First-principles data

| formula | symmetry | case | experiment | method | remark | result |
|---|---|---|---|---|---|---|
| C₁₀H₁₈CaO₅ | #2 | - | - | r2SCAN+rVV10 | - | effective mass of electrons at an angle of 3° to the crystallographic b axis 5.7 m0; effective mass of electrons at an angle of 8° to the normal of the (100) plane 28 m0 |
| Cu(001) on top of GaPO₄(011̄2) (berlinite type) | - | - | - | r2SCAN+rVV10 | - | interfacial spacing d 1.54 Å |
| MgNi₃Si₂ | #194 | - | - | r²SCAN | - | net magnetization 0.00 μ_B/atom |
| Ga₃SiCN₃ | #6 | - | - | GGA-PBEsol | - | ΔH_f -0.54 eV/atom |
| RuPt4 | I4/m | - | - | HSE | - | lowest zone-center optical phonon frequency (negative if imaginary) 116.8 cm^-1 |
| NiPdPtAl | Pmmm | - | - | r²SCAN | - | R(450 nm) 60 %; R(550 nm) 65 %; R(633 nm) 65 %; R(650 nm) 65 % |
| BiSbTe₃ | #160 | positive charge carriers (holes) | - | r2SCAN + SOC | The undoped crystal's own electrons and holes change the coefficient by 10 μV/K or more up to 10¹⁹ per cm³ at 300 K, up to 10²⁰ at 600 K and up to 10²⁰ at 900 K, and the second set's often at heavier doping and lower temperature too. Those values hang on the gap, and on giving electrons and holes the same relaxation time. r2SCAN usually makes a gap too narrow. HSE06 gives these bands a gap of 0.06 eV | S (600 K, doping 1e+18 cm⁻³) 30 uV/K; S (600 K, doping 1e+19 cm⁻³) 77 uV/K; S (600 K, doping 1e+20 cm⁻³) 169 uV/K; S (600 K, doping 1e+21 cm⁻³) 70 uV/K |
| TaVSi(001) surface | #62 | 11.8 Å thick | - | PET-OMat-S (machine-learned potential) | - | γ_surf 2.75 J/m2 |
| CaPt3O6 | Cmmm | - | - | r²SCAN | - | cohesive energy per atom with spin-orbit coupling (SOC) 4.71 eV/atom |
| Ag₂AuAlF₆ | #12 | conduction electrons | - | r2SCAN + SOC | - | max. power factor/τ (T = 300 K) 6.3 ×10¹⁰ W/(m K² s); max. power factor/τ (T = 600 K) 18 ×10¹⁰ W/(m K² s); max. power factor/τ (T = 900 K) 31 ×10¹⁰ W/(m K² s) |
| clathrate-I Ba₄Cu₃Ge₂₀(110) surface | - | top layer half a layer of BaCu, then Ge | - | r²SCAN | - | electron work function 3.98 eV |
| Ti2CoCu | P4/mmm | - | - | r²SCAN | - | titanium site moment 0.52 μ_B; cobalt site moment -1.56 μ_B; copper site moment 0.10 μ_B |
| Hf₄C₃ | #12 | wavelength: 633, thickness: 10 | - | r2SCAN, from the optical spectrum | - | ħω_p (Drude) 3.58 eV |
| LaNbRu | #129 | - | - | r²SCAN | - | Re(ε) at 633 nm 5.4; imaginary part of the dielectric constant at a wavelength of 633 nm 24 |
| Ba3SiO5 | I4/mcm | - | - | DD-r2SCANH with spin-orbit coupling | - | calculated band-gap energy 6.25 eV |
| BaRhAl₄Si₂ | #123 | - | - | GGA-PBEsol | - | lowest zone-center optical phonon frequency (negative if imaginary) 106.3 cm^-1; ab-plane electron-phonon resistivity at 300 K 22.98 uOhm cm; phonon resistivity ρ_ph parallel to c at T = 300 K 31.93 uOhm cm; electron-phonon coupling constant λ 0.275; mean free path l_e of conduction electrons at 300 K 11.19 nm |
| gamma-indium sesquiselenide | - | - | - | r2SCAN + SOC | - | intrinsic Seebeck coefficient along the a axis at 900 K -762 uV/K |
| Sr₂BiPO₆ | #36 | - | - | GGA-PBEsol | - | electron effective mass 0.91 m0 |
| CuAu-I-type PtMn | - | biaxially strained by +2.25% in the (110) plane | unstrained PtMn (P4/mmm): band gap = 0 eV (metallic, no gap) | HSE | - | calculated band-gap energy 0.00 eV |
| Y₈RuZn₂ | #12 | - | - | r²SCAN | - | V_zz(Ru) -5.57 ×10²¹ V/m²; EFG asymmetry parameter η at the Ru site 0.86; absolute value of the nuclear quadrupole coupling constant of ruthenium 62.0 MHz; highest-frequency Ru NQR line 16.8 MHz; V_zz(Zn) -4.03 ×10²¹ V/m²; EFG asymmetry parameter η at the Zn site 0.52 |
| film of Sc₅Si₃ on Si(001), with segregated P | - | - | - | r²SCAN | - | interface energy per unit area 0.57 J/m2 |
| NaSr₂DyF₈ | #119 | - | - | HSE | 4f levels left out | calculated smallest direct band-gap energy E_g,dir 8.98 eV |
| Cs₂UI₅Cl | #107 | - | - | r2SCAN+U | - | m*_DOS (electrons) 20 m0; conduction band effective density of states N_c at 300 K 2.2e+21 cm^-3; energy offset of the next same-spin conduction band 0.30 eV; hole effective mass 7.6 m0; hole density-of-states effective mass 7.4 m0; hole effective density of states (Nv) at 300 K 5e+20 cm^-3 |
| Mo₁₂Ga₂AlSi | #47 | - | - | r²SCAN | - | R(450 nm) 57 %; R(550 nm) 59 %; R(633 nm) 59 %; R(650 nm) 59 % |
| SrLa₃Pd₈ | #156 | - | - | r²SCAN | - | plasma energy 2.41 eV; Fermi velocity v_F (rms) 2.62 ×10⁵ m/s; resistivity–mean free path product (ρλ) 24.8 ×10⁻¹⁶ Ω m²; minimum plasma energy ħω_p 2.37 eV; maximum Drude plasma frequency 2.47 eV; ρλ product along the best axis 21.3 ×10⁻¹⁶ Ω m² |
| SnV₃O₉ | #9 | - | - | r2SCAN+U and HSE06 | signs depend on the cell's orientation | piezoelectric coefficient d31 -0.5 pC/N; piezoelectric coefficient d32 -0.8 pC/N; piezoelectric coefficient d33 1.0 pC/N; piezoelectric coefficient d35 0.1 pC/N |
| Ca₂SnI₆ | #162 | - | - | r2SCAN+rVV10 | - | maximum phonon frequency 208 cm^-1; frequency of the highest longitudinal optical (LO) mode at the Γ point 206 cm^-1; centroid of the phonon DOS 92 cm^-1; Debye temperature from the first moment of the phonon density of states 177 K; width of the widest forbidden frequency range between phonon bands 41 cm^-1; zero-point energy (ZPE) 17.2 meV per atom |
| YCrO3 | Pnma | at 600 K | - | r2SCAN+U | - | phonon thermal conductivity (κ_ph) 4.7 W/(m K); isotopically pure lattice thermal conductivity 4.7 W/(m K); lattice thermal conductivity of a polycrystal with 100 nm grains 3.5 W/(m K); lattice thermal diffusivity α_L 1.3 mm²/s; volumetric heat capacity at constant volume 3.50 MJ/(m³ K); anharmonic linewidth/frequency (heat-capacity-weighted, %) 3.1 |
| europium hydride chloride | #129 | - | - | r²SCAN | - | average volume per atom 18.6 A^3/atom |
| γ-Ni₃₁Si₁₂ | - | - | Ni31Si12 (P321): Young's modulus = 177 GPa (average in polycrystalline thin film) | r²SCAN | - | G-modulus 76 GPa; E 204 GPa |
| Cu₂RuCl₆ | #148 | - | - | r2SCAN+rVV10 | - | copper site moment 0.21 μ_B; ruthenium site moment 0.96 μ_B; chlorine site moment 0.06 μ_B |
| half-Heusler ScPdSb | F-43m | - | - | r²SCAN | - | largest component of the Pockels tensor 2.85 pm/V; largest EO figure of merit n³r 186 pm/V; largest n³r divided by the dielectric constant along the field 9.60 pm/V; refractive index n 4.026 |